Re2Al [I4/mmm] by r2SCAN+rVV10 -> largest principal value of the plasma frequency tensor 5.12 eV, plasma frequency anisotropy (ω_p,max − ω_p,min) 0.71 eV
RaAcIrPt [P3m1] by PBEsol -> logarithmic average phonon frequency ω_log 6.8 meV, λ_ep⟨(ħω)²⟩ 11 meV²
wurtzite aluminum nitride, uniaxially strained by +1.2% along [1-100] by PBE -> energy difference ΔE with respect to the unstrained lattice 1.383 meV per atom, longitudinal stress in uniaxial tension (+) or compression (−) 3.762 GPa
fluorite-type LaH2 [Fm-3m], +1% biaxial strain in the (001) plane by PBE -> lowest zone-center optical phonon frequency (negative if imaginary) 788.8 cm-1
Cd2PbO4 [Pbam] by HSE06 -> computed bandgap 1.16 eV; vs experiment: Cd2PbO4 (amorphous): optical gap 1.8 eV
BiSr3BO3 [P6_3/mmc] by PBE -> formation energy from the elements -2.29 eV/atom
LiCo2TeO6 [Fdd2] by r2SCAN+U -> crystal density 5.42 g/cm3
Ni4Rb3F12 [P4/mmm] by r2SCAN -> formation energy from the elements -2.45 eV/atom
ZrSSe [P3m1], two-dimensional structure, 1 ML by r2SCAN+D3(BJ) -> cleavage energy 0.34 J/m2
ZrSc2O5 [Cmc2_1] by MACE-MPA-0 (machine-learned potential) -> VRH shear modulus G 63.96 GPa, Hill-averaged Young's modulus 168.2 GPa, isotropic Poisson ratio (VRH) 0.315, v_L (polycrystal) 7.811 km/s, shear sound speed (polycrystalline) 4.059 km/s, Debye temperature derived from elastic moduli 561.6 K
RbGeH3 [P21/m] by G0W0 with the Bethe-Salpeter equation (from r2SCAN) -> lowest G₀W₀-BSE excitation energy at Q = 0 3.96 eV, computed E_b of the optical-gap exciton 0.60 eV
NiCs2I4 [I4/mmm] by r2SCAN+rVV10 fit to orders -> magnon bandwidth from energy mapping 205 meV, Curie–Weiss temperature Θ_CW from exchange parameters fitted to magnetic orderings -918 K, spin-wave velocity (total-energy mapping) 123.1 km/s
IrMo [P-3m1] by PBE -> volume per atom 15.3 Å^3/atom; vs experiment: IrMo (Pmma): volume 14.64 Å³/atom (diffraction)
zinc-blende indium phosphide by PBEsol -> crystal density 4.760 g/cm3, average nearest-neighbour interatomic distance 2.547 angstrom, unit cell dimension a 5.882 angstrom, average In-site bond length (4 nearest neighbors) 2.547 angstrom; vs experiment: density 4787 kg/m³ (cubic -43m), a = 5.87 Å (cubic, single crystal)
barium monoferrite (BaFe2O4) [P2_1] by r2SCAN+U -> crystal density 4.29 g/cm3, E_hull (compound itself excluded from the hull) 54 meV per atom; vs experiment: BaFe2O4 (hexagonal, P63/mmc): density 4.78 g/cm³ (298 K, X-ray)
FeCrSc2Si2 [P2_1/m], double counting: fixed, kelvin: 600 by PBEsol+DMFT at 600 K with a fixed double counting, paramagnetic -> DMFT spectral gap in the paramagnetic state 0.0 eV, DMFT local moment m_loc on long timescales 2.4 Bohr magnetons, instantaneous local moment from dynamical mean-field theory 3.03 Bohr magnetons